First-principles data

With DFT-HSE06, we obtain for Ag₂ZnGeTe₄ (space group I-4, #82) a calculated least direct gap of 0.87 eV. Calculations on AlSi₂As (space group R3m, #160) with DFT-r2SCAN yield a calculated least direct gap of 1.85 eV. With DFT-r2SCAN, we obtain for CdZn₃In₂Al₂As₄S₄ (space group Cmm2, #35) a calculated least direct gap of 1.23 eV. With r2SCAN+rVV10, we obtain for Ti₂RuO₇ (space group P6₃/mmc, #194) a calculated least direct gap of 0.67 eV. Calculations on Ag2Se (space group C2/m) with DFT-r2SCAN yield a calculated least direct gap of 1.75 eV. In experiments on Ag2Se (P212121), the band gap is 0.15 eV. With DFT-HSE06, we obtain for NaSrAs (space group P-62m, #189) a calculated least direct gap of 1.54 eV, a density of 3.79 g/cm³ and an energy above competing phases of -71 meV/atom. Calculations on KBiMgI₆ (space group P312, #149) with DFT-HSE06 yield a calculated least direct gap of 3.53 eV, a calculated band gap with spin-orbit coupling of 2.32 eV and a calculated least direct gap with spin-orbit coupling of 2.34 eV. With DFT-HSE06, we obtain for Tl2Sn2S3 (space group C2/c) a calculated least direct gap of 1.37 eV, a calculated band gap with spin-orbit coupling of 1.01 eV and a calculated least direct gap with spin-orbit coupling of 1.31 eV.